DFT results

| compound | space group | case | functional | atomic volume [Å^3/atom] | experiment |
|---|---|---|---|---|---|
| VTaP$_2$O$_{10}$ | P4mm, #99 | - | r2SCAN | 11.6 | - |
| iron palladium antimonide (FePd$_3$Sb$_2$) | P$\bar{6}$m2, #187 | - | r2SCAN | 17.0 | - |
| calcium palladium antimonide (CaPd$_2$Sb) | Pnma, #62 | - | r2SCAN | 21.1 | - |
| wurtzite MgTe | - | - | LAK | 34.7 | volume 33.00 Å³/atom (diffraction) |
| Zr$_{0.5}$Y$_{0.5}$N | Fm$\bar{3}$m, #225 | random mixed crystal | r2SCAN | 13.2 | - |
| SnMgAsP | I2$_1$2$_1$2$_1$, #24 | - | LDA | 25.4 | - |
| bismuth iron scandium oxide (Bi$_4$Fe$_3$ScO$_{12}$) | C2, #5 | - | r2SCAN | 12.7 | - |
| Fe-Rh-Al compound FeRhAl$_2$ | P4/mmm, #123 | - | r2SCAN | 12.9 | - |
| potassium manganese plutonium bromide (KMnPuBr$_6$) | P$\bar{3}$1c, #163 | - | r2SCAN+U+rVV10 | 34.2 | - |
| Mg-Co-Zn compound MgCo$_4$Zn | F$\bar{4}$3m, #216 | - | r2SCAN | 12.7 | - |
| Ac3NiAl2O9 | P-3m1 | - | r2SCAN+U | 11.7 | - |
| CsPuNbO6 | Imma | - | r2SCAN | 17.3 | - |
| TiO2 | C2/m | - | OFR2 | 11.6 | TiO2 (P42/mnm): volume 10.39 Å³/atom (diffraction) |
| Pd$_2$PtTe$_3$Se$_3$ | P3m1, #156 | - | PBEsol | 21.6 | - |
| TiBa$_2$Ge$_2$O$_8$ | Cmm2, #35 | - | revPBE | 16.9 | volume 15.61 Å³/atom (diffraction) |
| Mg2CrWO6 | P21/c | - | r2SCAN+U | 10.1 | - |
| C$_{13}$H$_{13}$Cl$_3$CuN$_4$O$_2$ | P$\bar{1}$, #2 | - | r2SCAN+rVV10 | 10.4 | - |
| Pb$_4$V$_2$O$_{21}$Se$_6$ | Fdd2, #43 | - | BEEF-vdW | 16.8 | volume 15.07 Å³/atom (296 K, diffraction) |
| Al$_3$InN$_3$As | R3m, #160 | +0.75% biaxial strain in the (0001) plane | vdW-DF2 | 15.6 | - |
| cesium rubidium bismuth sulfide (CsRbBi$_2$S$_4$) | C2, #5 | - | PET-OMat-S (machine-learned potential) | 37.7 | - |
| Hf-Zr-Pd-Zn compound HfZrPd$_4$Zn$_2$ | P4/mmm, #123 | - | r2SCAN | 16.1 | - |
| europium iron hydride (Eu$_2$FeH$_6$) | Fm$\bar{3}$m, #225 | - | r2SCAN | 10.7 | - |
| Ti-Mo compound TiMo$_5$ | C2/m, #12 | - | r2SCAN | 15.6 | - |
| Zr-Rh-Cu compound Zr$_4$RhCu | I422, #97 | - | r2SCAN | 19.3 | - |